r2SCAN run on Al3MgSr2 (P6_3/mmc, #194) finished: formation energy per atom = -0.22 eV atom⁻¹
r2SCAN+rVV10 run on CdGe5K2S12 (P1, #1) finished: net magnetic moment μ = 0.00 μ_B/atom
r2SCAN run on GeLiPt2 (Fm-3m, #225) finished: volume = 13.8 Å3/atom
SevenNet-0 (machine-learned potential) run on ordered Mg0.25Zn0.75O (Pm, #6) finished: volume = 12.4 Å3/atom
r2SCAN run on HgMn2O4 (I4_1/amd, #141) finished: theoretical density = 7.29 g cm⁻³, energy above the convex hull of competing phases = 138 meV atom⁻¹, cohesive energy = 4.19 eV atom⁻¹
r2SCAN+rVV10 run on CrNiO4 (P2/c, #13) finished: theoretical density = 5.24 g cm⁻³, energy above the convex hull of competing phases = 130 meV atom⁻¹, cohesive energy = 4.90 eV atom⁻¹
r2SCAN+rVV10 run on tetragonal AuCsI3 perovskite finished: theoretical density = 5.83 g cm⁻³, energy above the convex hull of competing phases = -48 meV atom⁻¹, cohesive energy = 2.61 eV atom⁻¹
PBE run on Ca5Co2Hg (I4/mcm, #140) finished: highest spin magnetic moment among all atomic sites = 1.240 Bohr magnetons
r2SCAN+rVV10 run on Rh2IrPt4Cu2 (I4/mmm) finished: formation energy per atom = -0.09 eV atom⁻¹
r2SCAN+D4 run on monoclinic CuF2 finished: max. atomic moment = 0.74 Bohr magnetons, magnetic polarization J = 0.00 T, magnetic energy difference ΔE = E_other − E_FM (lowest-energy other order) = -26 meV per magnetic atom; vs experiment: ordered moment = 0.75 μB (monoclinic distorted rutile, for Cu, neutron powder diffraction)
r2SCAN run on A15 PtTi3 finished: volume = 16.1 Å3/atom; vs experiment: volume = 15.91 Å³/atom (diffraction)
GW (G0W0@PBE) run on C (Fd-3m), +1.6% biaxial strain in the (001) plane finished: calculated energy gap = 4.89 eV; vs experiment: unstrained C (diamond, Fd-3m): band gap = 5.6 eV (0 K)